Simulation summary

We ran r2SCAN, harmonic on MgB<sub>2</sub>O<sub>4</sub> (space group C2/c) and found that its upper edge divided by lower edge of the lowest-frequency gap in the r2SCAN phonon spectrum (set to 1 without a gap) is 1, its r2SCAN-calculated energy of zero-point motion is 116.3 meV atom⁻¹ and its phonon entropy at 298 K calculated with r2SCAN is 63.7 J/(mol K).
When monoclinic AlNbO<sub>4</sub> is calculated with DFT (r2SCAN), the min. optical phonon freq. at Γ (imag. as negative) is 125.5 cm-1, the mean linear thermal expansivity at room temperature is 3.135 10⁻⁶/K, the Grüneisen constant γ at room temperature is 0.744, the heat capacity at constant pressure (300 K) is 104.40 J/(mol K) and the entropy at 298.15 K is 87.78 J/(mol K). When it is measured, the heat capacity is 98.88 J/(mol K) (polycrystal, 273 K, DSC).
We ran DFT (r2SCAN) on ScCoSi (space group Pnma) and found that its hull distance is 0.0 meV atom⁻¹, its cohesive energy per atom is 5.26 eV per atom, its total DOS at the Fermi energy is 0.33 per eV per atom, its Sommerfeld parameter γ from the bare DOS at E<sub>F</sub> is 2.34 mJ/(mol K²) and its crystal density is 5.04 g/cm3.
When LaSeF (space group P-6m2) is calculated with DFT (r2SCAN), the constant-volume heat capacity at 50 K is 22.5 J/(mol K), the constant-volume heat capacity at 100 K is 46.8 J/(mol K), the constant-volume heat capacity at 200 K is 64.8 J/(mol K), the constant-volume heat capacity at 298 K is 69.9 J/(mol K), the constant-volume heat capacity at 600 K is 73.5 J/(mol K) and the constant-volume heat capacity at 1000 K is 74.4 J/(mol K).
We ran DFT (r2SCAN) on BaRuN<sub>3</sub> (space group Cmcm) and found that its hull distance is 61 meV atom⁻¹, its cohesive energy per atom is 4.89 eV per atom, its total DOS at the Fermi energy is 0.30 per eV per atom, its Sommerfeld parameter γ from the bare DOS at E<sub>F</sub> is 3.60 mJ/(mol K²) and its crystal density is 5.82 g/cm3.
We ran DFT (r2SCAN) on Ti2MoSn (space group Cmcm) and found that its hull distance is 0.0 meV atom⁻¹, its cohesive energy per atom is 4.94 eV per atom, its total DOS at the Fermi energy is 0.34 per eV per atom, its Sommerfeld parameter γ from the bare DOS at E<sub>F</sub> is 3.20 mJ/(mol K²), its crystal density is 7.52 g/cm3 and its formation energy with SOC is -0.371 eV per atom.
When K2CuP (space group Cmcm) is calculated with r2SCAN+rVV10, the constant-volume heat capacity at 50 K is 39.6 J/(mol K), the constant-volume heat capacity at 100 K is 70.4 J/(mol K), the constant-volume heat capacity at 200 K is 89.2 J/(mol K), the constant-volume heat capacity at 298 K is 94.8 J/(mol K), the constant-volume heat capacity at 600 K is 98.4 J/(mol K) and the constant-volume heat capacity at 1000 K is 99.2 J/(mol K).
When Sc<sub>3</sub>SnCN (space group P-3m1) is calculated with DFT (r2SCAN), the hull distance is 80 meV atom⁻¹, the cohesive energy per atom is 5.79 eV per atom, the total DOS at the Fermi energy is 0.33 per eV per atom, the Sommerfeld parameter γ from the bare DOS at E<sub>F</sub> is 4.68 mJ/(mol K²), the crystal density is 4.88 g/cm3 and the formation energy with SOC is -1.170 eV per atom.
When Tb<sub>4</sub>MgGa<sub>6</sub>Al<sub>6</sub> (space group Im-3m) is calculated with r2SCAN, quasi-harmonic to first order, at constant pressure, with the electrons' part, if any, the C<sub>P</sub> (r²SCAN, T = 300 K) is 411 J/(mol K).
We ran DFT (r2SCAN) on BaPd<sub>2</sub>P (space group Cmmm) and found that its hull distance is 101 meV atom⁻¹, its cohesive energy per atom is 4.24 eV per atom, its total DOS at the Fermi energy is 0.27 per eV per atom, its Sommerfeld parameter γ from the bare DOS at E<sub>F</sub> is 2.60 mJ/(mol K²) and its crystal density is 7.43 g/cm3.
When Y<sub>5</sub>CuIn<sub>4</sub> (space group P4/mmm) is calculated with DFT (r2SCAN), the hull distance is 34 meV atom⁻¹, the cohesive energy per atom is 3.94 eV per atom, the total DOS at the Fermi energy is 0.58 per eV per atom, the Sommerfeld parameter γ from the bare DOS at E<sub>F</sub> is 13.7 mJ/(mol K²) and the crystal density is 6.34 g/cm3.
When TbPS (space group Pnma) is calculated with DFT (r2SCAN), the phonon contribution to the entropy (T = 50 K) is 7.2 J/(mol K), the phonon contribution to the entropy (T = 100 K) is 25.5 J/(mol K), the phonon contribution to the entropy (T = 200 K) is 60.3 J/(mol K), the phonon contribution to the entropy (T = 298 K) is 86.1 J/(mol K), the phonon contribution to the entropy (T = 600 K) is 135.6 J/(mol K) and the phonon contribution to the entropy (T = 1000 K) is 173.1 J/(mol K).
When Dy<sub>2</sub>Co<sub>3</sub>Ge<sub>5</sub> (space group C2/c) is calculated with DFT (r2SCAN), the hull distance is 0.0 meV atom⁻¹, the total DOS at the Fermi energy is 0.44 per eV per atom, the Sommerfeld parameter γ from the bare DOS at E<sub>F</sub> is 10.5 mJ/(mol K²), the crystal density is 8.98 g/cm3 and the net magnetic moment excluding 4f moments is 1.01 μB per formula unit.
We ran DFT (r2SCAN) on Ni<sub>3</sub>Cu<sub>2</sub> (space group R-3m) and found that its hull distance is 39 meV atom⁻¹, its cohesive energy per atom is 4.31 eV per atom, its total DOS at the Fermi energy is 1.05 per eV per atom, its Sommerfeld parameter γ from the bare DOS at E<sub>F</sub> is 12.30 mJ/(mol K²) and its crystal density is 9.30 g/cm3.
When Hf<sub>2</sub>FeCo<sub>2</sub>IrAl<sub>2</sub> (space group P-4m2) is calculated with DFT (r2SCAN), the hull distance is 51 meV atom⁻¹, the cohesive energy per atom is 5.76 eV per atom, the total DOS at the Fermi energy is 0.25 per eV per atom, the Sommerfeld parameter γ from the bare DOS at E<sub>F</sub> is 4.72 mJ/(mol K²), the crystal density is 11.37 g/cm3 and the formation energy with SOC is -0.615 eV per atom.
When the (100) surface of Co3Pt4Ni2 (space group C2/m) (7.8 Å film) is calculated with PBEsol+DMFT, the Sommerfeld parameter γ is 226.98 mJ/(mol K²).
When CaAgGa (space group Imm2) is calculated with DFT (r2SCAN), the hull distance is 0.0 meV atom⁻¹, the cohesive energy per atom is 3.06 eV per atom, the total DOS at the Fermi energy is 0.41 per eV per atom, the Sommerfeld parameter γ from the bare DOS at E<sub>F</sub> is 2.88 mJ/(mol K²) and the crystal density is 5.52 g/cm3.
We ran DFT (r2SCAN) on Sr2IrPt3Sb4 (space group P-4m2) and found that its hull distance is 66 meV atom⁻¹, its cohesive energy per atom is 4.55 eV per atom, its total DOS at the Fermi energy is 0.57 per eV per atom, its Sommerfeld parameter γ from the bare DOS at E<sub>F</sub> is 13.4 mJ/(mol K²), its crystal density is 10.32 g/cm3 and its formation energy with SOC is -0.727 eV per atom.
When Sc<sub>4</sub>CoCu<sub>2</sub>Ga (space group R-3m) is calculated with DFT (r2SCAN), the hull distance is 22 meV atom⁻¹, the cohesive energy per atom is 4.31 eV per atom, the total DOS at the Fermi energy is 0.65 per eV per atom, the Sommerfeld parameter γ from the bare DOS at E<sub>F</sub> is 12.16 mJ/(mol K²) and the crystal density is 5.29 g/cm3.
We ran PBEsol+DMFT on a (110)-oriented MgNi<sub>2</sub>Sb surface (space group Fm-3m) (slab thickness = 6.5 Å) and found that its Sommerfeld parameter γ is 11.980 mJ/(mol K²).
When CsCl-type MoAl is calculated with PBEsol+DMFT, the Sommerfeld parameter γ is 7.660 mJ/(mol K²).
We ran PBEsol+DMFT on Co2WAl3 (space group P-4m2) and found that its Sommerfeld parameter γ is 15.552 mJ/(mol K²).
We ran r2SCAN+rVV10 on Cu3(SeO3)2Br2 (space group C2/m) and found that its constant-volume heat capacity at 50 K is 78 J/(mol K), its constant-volume heat capacity at 100 K is 147 J/(mol K), its constant-volume heat capacity at 200 K is 221 J/(mol K), its constant-volume heat capacity at 298 K is 260 J/(mol K), its constant-volume heat capacity at 600 K is 303 J/(mol K) and its constant-volume heat capacity at 1000 K is 316 J/(mol K).
We ran PBEsol+DMFT on NiGe<sub>2</sub> (space group Fm-3m) and found that its Sommerfeld parameter γ is 2.817 mJ/(mol K²).
We ran DFT (r2SCAN) on Ba<sub>9</sub>Sr<sub>2</sub>Ca (space group P4/mmm) and found that its hull distance is 13 meV atom⁻¹, its cohesive energy per atom is 2.01 eV per atom, its total DOS at the Fermi energy is 0.85 per eV per atom, its Sommerfeld parameter γ from the bare DOS at E<sub>F</sub> is 24.1 mJ/(mol K²) and its crystal density is 3.17 g/cm3.
When MgHg<sub>2</sub> (space group I4/mmm) is calculated with DFT (r2SCAN), the constant-volume heat capacity at 50 K is 46.2 J/(mol K), the constant-volume heat capacity at 100 K is 63.3 J/(mol K), the constant-volume heat capacity at 200 K is 71.4 J/(mol K), the constant-volume heat capacity at 298 K is 73.2 J/(mol K), the constant-volume heat capacity at 600 K is 74.4 J/(mol K) and the constant-volume heat capacity at 1000 K is 74.7 J/(mol K).
When BaPt<sub>2</sub>Cu<sub>3</sub> (space group P6/mmm) is calculated with DFT (r2SCAN), the hull distance is 130 meV atom⁻¹, the cohesive energy per atom is 4.49 eV per atom, the total DOS at the Fermi energy is 0.26 per eV per atom, the Sommerfeld parameter γ from the bare DOS at E<sub>F</sub> is 3.66 mJ/(mol K²), the crystal density is 11.13 g/cm3 and the formation energy with SOC is -0.285 eV per atom.
We ran DFT (r2SCAN) on PtAgAu<sub>4</sub> (space group Cmmm) and found that its hull distance is 18 meV atom⁻¹, its cohesive energy per atom is 3.73 eV per atom, its total DOS at the Fermi energy is 0.26 per eV per atom, its Sommerfeld parameter γ from the bare DOS at E<sub>F</sub> is 3.72 mJ/(mol K²), its crystal density is 17.7 g/cm3 and its formation energy with SOC is -0.017 eV per atom.
We ran DFT (r2SCAN) on LiMg(NH<sub>3</sub>)<sub>2</sub>(BH<sub>4</sub>)<sub>3</sub> (space group P6<sub>3</sub>/m) and found that its phonon contribution to the entropy (T = 50 K) is 18 J/(mol K), its phonon contribution to the entropy (T = 100 K) is 72 J/(mol K), its phonon contribution to the entropy (T = 200 K) is 185 J/(mol K), its phonon contribution to the entropy (T = 298 K) is 280 J/(mol K), its phonon contribution to the entropy (T = 600 K) is 503 J/(mol K) and its phonon contribution to the entropy (T = 1000 K) is 722 J/(mol K).
When MoRh8 (space group I4/mmm) (-2% biaxial strain in the (001) plane) is calculated with PBEsol+DMFT, the Sommerfeld parameter γ is 27.918 mJ/(mol K²).
We ran r2SCAN+U on CrTiO<sub>3</sub> (space group P1) and found that its constant-volume heat capacity at 50 K is 5.0 J/(mol K), its constant-volume heat capacity at 100 K is 25.0 J/(mol K), its constant-volume heat capacity at 200 K is 67.5 J/(mol K), its constant-volume heat capacity at 298 K is 91.5 J/(mol K), its constant-volume heat capacity at 600 K is 115.0 J/(mol K) and its constant-volume heat capacity at 1000 K is 121.0 J/(mol K).
When V<sub>6</sub>W (space group P-1) is calculated with PBEsol+DMFT, the Sommerfeld parameter γ is 32.606 mJ/(mol K²).